DFT results

CuTlRbCl$_{4}$ (No. 11)
functional: r2SCAN+U+rVV10
V$_{zz}$ at the Cu nucleus: -16.7 ×10²¹ V/m²
EFG asymmetry parameter η at the Cu site: 0.73
Cu quadrupolar coupling magnitude: 89.0 MHz
highest Cu NQR frequency: 48.3 MHz

TiLa$_{2}$MgO$_{6}$ (No. 148)
functional: r²SCAN
remark: without LO-TO splitting
highest optical phonon frequency at Γ: 729 1/cm
experimental value: TiLa2MgO6 (P21/c): highest zone-centre phonon 722.2 cm⁻¹ (powder, Raman)

In4Sb3Se (I-42m)
functional: PBEsol+SOC
ħω_ph at 50% of cumulative ρ(77 K): 4.6 meV

Sn$_{2}$Au$_{6}$Sr (No. 123)
functional: r²SCAN
reflectance trough wavelength: 660 nm
R$_{min}$ at the reflectivity dip: 56 %

AuPdMo$_{4}$N$_{2}$ (001) surface (No. 10), sites: 1
functional: RPA, on RPBE's structures
RPA adsorption energy of H: -0.11 eV

Bi$_{6}$Rh$_{7}$Y$_{4}$ (No. 229)
functional: r²SCAN
plasma energy ħω_p: 2.71 eV
RMS Fermi velocity: 3.62 ×10⁵ m/s
product of electrical resistivity ρ and carrier mean free path λ: 24.7 ×10⁻¹⁶ Ω m²

Ga$_{0.9375}$In$_{0.0625}$Sb–AlSb heterointerface on a (001) InAs substrate
functional: HSE06+SOC
conduction band lineup (AlSb measured from Ga0.9375In0.0625Sb): 0.436 eV
valence band lineup (Ga0.9375In0.0625Sb measured from AlSb): 0.467 eV
calculated band gap E$_{g}$ of Ga0.9375In0.0625Sb: 0.516 eV
calculated band gap E$_{g}$ of AlSb: 1.419 eV

In7N3As3Sb (Imm2), -2.4% uniaxial strain along [001]
functional: r²SCAN
lowest zone-center optical phonon frequency (negative if imaginary): 27.36 1/cm

Li2PdIn (F-43m)
functional: r²SCAN
G-modulus: 21.7 GPa
modulus of elasticity: 58.7 GPa
negative ratio of transverse to axial strain: 0.35
crystallographic density D$_{x}$: 6.08 g/cm^3
bulk modulus (K): 65.8 GPa
A$_{U}$: 4.0

GePS (C2/m)
functional: r2SCAN+rVV10
mean density of states in a window of roughly ±0.2 eV centred on E$_{F}$: 0.287 states/eV per atom

AlMn$_{3}$V$_{2}$ (No. 123)
functional: PET-OMat-S (machine-learned potential)
lowest zone-center optical phonon frequency (negative if imaginary): 137.2 1/cm

ordered ScGa$_{1.5}$Al$_{0.5}$ (No. 69)
functional: r²SCAN
unscreened plasma energy of the conduction electrons: 4.39 eV
minimum Drude plasma frequency over polarization directions: 3.86 eV
lowest plasmon energy: 15.00 eV
solar absorptance of an opaque sample: 43 %
T$_{lum}$ (film thickness 10 nm): 21 %
width of the energy range where the principal components of Re ε differ in sign: 0.00 eV

Cu2MgSnSe4 (Pmn21)
functional: r²SCAN
Pugh ratio (K/G): 2.69
compressional wave velocity: 4.17 km s⁻¹
transverse sound velocity: 2.08 km s⁻¹
average elastic wave velocity v$_{m}$: 2.33 km s⁻¹
Debye temp.: 240 K
theoretical minimum κ$_{L}$: 0.56 W/m·K

Bi$_{2}$MgSrRb$_{2}$ (No. 115)
functional: r²SCAN
lowest zone-center optical phonon frequency (negative if imaginary): 43.71 1/cm

Sc$_{2}$SiO$_{5}$ (No. 141), at 300 K
functional: r²SCAN
κ-weighted median phonon group velocity for transport along the most conductive direction: 3.5 km s⁻¹
median lifetime of heat-carrying phonons along the direction of highest thermal conductivity: 3.9 ps

Sr4RhCu3 (Pmm2)
functional: r²SCAN
bulk modulus B$_{0}$: 32 GPa

L10 InMg
functional: r²SCAN
Im ε$_{inter}$ at ħω = 3 eV: 6.7
Im ε$_{inter}$ at ħω = 5 eV: 1.2

Ba3PrInS6 (R-3c)
functional: r2SCAN+rVV10
remark: 4f levels left out
calculated E$_{g}$: 2.78 eV

TaGa$_{2}$SbO$_{8}$ (No. 44)
functional: HSE
calculated E$_{g}$: 4.17 eV

YPSe$_{2}$S$_{2}$ (No. 2), at 600 K
functional: r2SCAN+rVV10
lattice thermal conductivity along the a axis within a single 100 nm grain: 1.3 W/m·K
b-axis lattice thermal conductivity of a single 100 nm grain: 1.0 W/m·K
c-axis κ$_{ph}$ within one 100 nm crystallite: 0.38 W/m·K

HfCa$_{3}$As$_{2}$F$_{4}$ (No. 164)
functional: r²SCAN
G-modulus: 50 GPa
modulus of elasticity: 124 GPa

Y2Pd2Si (C2/c)
functional: r²SCAN
width of the energy range where the principal components of Re ε differ in sign: 0.00 eV
absorptive part ε$_{2}$ of the interband dielectric function averaged from 800 to 2500 nm: 38

Mn5Si3-type Zr$_{5}$Si$_{3}$
functional: r²SCAN
absorptive part ε$_{2}$ of the interband dielectric function averaged from 800 to 2500 nm: 30

Ag$_{5}$Pd$_{6}$V (No. 65)
functional: r²SCAN
V–Pd nearest-neighbor distance: 2.70 Å
Pd–Ag nearest-neighbor distance: 2.73 Å